First-principles data

UZrSi [P4/nmm] | r2SCAN | net magnetization 0.2 μB/atom
LiZnSbO4 [Imma, orthorhombic] | HSE06 | computed minimum direct band gap 3.41 eV
CrB-type NbB [Cmcm] | PBEsol | near-Fermi-level density of states (DOS, window half-width ≈ 0.2 eV) 0.236 states/eV per atom | average electron speed at the Fermi level 5.987 10⁵ m/s | unscreened plasma energy averaged over polarisation directions 4.886 eV | ρ0λ averaged over transport directions 13.82 10⁻¹⁶ Ω m²
rock-salt CaO [Fm-3m, cubic], pressurized to 8 GPa | PBE0@PBE | computed Eg (direct) 6.723 eV [observed: CaO (Fm-3m) at ambient pressure: smallest direct gap 7.08 eV (assigned to Γ though others put the least direct gap at X, at an unstated temperature)]
LiTaMoO6 [P2_1/c, monoclinic], gap: G0W0, wavelength: 285, thickness: 500 | an independent-particle absorption spectrum (r2SCAN, shifted to G0W0's gap) | computed blueshift of the optical absorption onset from the electronic band gap 0.10 eV | refractive index at a wavelength of 285 nm 3.15 | Δn(285 nm) 0.157
NaThRuH6 [F-43m, cubic] | isotropic Eliashberg theory in r2SCAN | r2SCAN-based critical temperature within the isotropic Migdal–Eliashberg formalism 0.5 K
GaP, doped with 10^17.7 cm⁻³ Zn, grown at 475 °C with anion share 0.55 and 10^−1 bar of hydrogen, annealed at 475 °C | HSE (33% exact exchange) defect energies in mass action | log10 of the free hole concentration p in cm⁻³ 17.61 | supersaturation expressed as a chemical potential difference -0.00345 eV
YTh2Sb2Te [P3m1, trigonal] | r2SCAN | solar absorptance of a flat surface 54 % | Q_LSP (−ε′/ε″) at 800 nm 0.08 | reflectivity R(λ = 800 nm) 32 % | daylight transmittance at a film thickness of 10 nm 54 %
Ba2NiTeO6 [Fm-3m, cubic] | r2SCAN | mass density 6.94 g/cm^3 | decomposition energy (negative if stable) 12 meV per atom | cohesive energy 4.91 eV per atom
RuHg3 [Pm-3m] | r2SCAN | formation energy 0.4 eV per atom
Zn4TeS3 [I-42m] | r2SCAN | mass density 4.67 g/cm^3 | decomposition energy (negative if stable) 42 meV per atom | cohesive energy 2.96 eV per atom
BaPd3Pt2 [P6/mmm, hexagonal], wavelength: 633, thickness: 10 | PBEsol | volume-normalized absorption cross-section of a small spherical particle in water, averaged over λ = 400–700 nm 16.0 μm² per μm³ | volume-normalized absorption cross-section of a small spherical particle in water, averaged over λ = 700–1350 nm 4.1 μm² per μm³ | mean imaginary relative permittivity ε″ due to interband transitions in the 800–2500 nm range 41.6
CoCu2AgAu7O2 [R3m, rhombohedral] | r2SCAN+rVV10 | mass density 15.00 g/cm^3 | decomposition energy (negative if stable) 42 meV per atom | cohesive energy 4.09 eV per atom | density of states at the Fermi level 0.21 per eV per atom
RbCrF4 [P4/mbm, tetragonal] | r2SCAN+U+rVV10 | mass density 4.05 g/cm^3 | decomposition energy (negative if stable) 0 meV per atom
BaMnAsP [Imm2, orthorhombic] | r2SCAN | mass density 5.07 g/cm^3 | decomposition energy (negative if stable) 26 meV per atom | cohesive energy 3.88 eV per atom
Cr3Ir4O14 [P4_2/mnm, tetragonal] | r2SCAN+U | formation energy -1.5 eV per atom
LaCuS2 [P2_1/c, monoclinic] | r2SCAN | elastic shear modulus 39 GPa | Young's modulus E 98 GPa
CsCrICl2 [P4_2/mcm, tetragonal] | r2SCAN+U | largest atomic magnetic moment 3.59 μ_B | net magnetization 0.00 T | energetic preference for ferromagnetism over the lowest-lying alternative ordering -11 meV per magnetic atom
NbRe2 [P-3m1, trigonal] | PBEsol | incompressibility 314 GPa
GaBP2 [P3m1, trigonal], (0001) plane strained biaxially by +1% | PBEsol+D3 | strain energy 2.372 meV per atom | average in-plane stress (σxx + σyy)/2 (tensile > 0) 2.440 GPa
Sr2AuSb [Fm-3m, cubic] | r2SCAN | mass density 6.68 g/cm^3 | decomposition energy (negative if stable) 18 meV per atom | cohesive energy 3.46 eV per atom
HgSc2S4 [Fd-3m, cubic] | G₀W₀@r2SCAN | minimum direct gap from r²SCAN-based G₀W₀ 1.49 eV | r2SCAN-based G0W0 direct–fundamental gap difference 0.00 eV
BaMnSiO4 [P6_3, hexagonal] | PBE | mass density 4.27 g/cm^3 | decomposition energy (negative if stable) 41 meV per atom | cohesive energy 5.76 eV per atom
Na2PbPBr [Cmmm, orthorhombic] | r2SCAN | average volume per atom 29 Å³ per atom